magnesium antimonate (P-31m, no. 162) by r2SCAN+rVV10 -> calculated band-gap energy 3.10 eV [observed: MgSb2O6 (P42/mnm): optical gap = 4.05 eV (the middle of three measurements from 3.86 to 4.3 eV, at an unstated temperature)]
NbW2Mo (Cmm2, no. 35), -3% biaxial strain in the (010) plane by GGA-PBEsol -> calculated band-gap energy 0.00 eV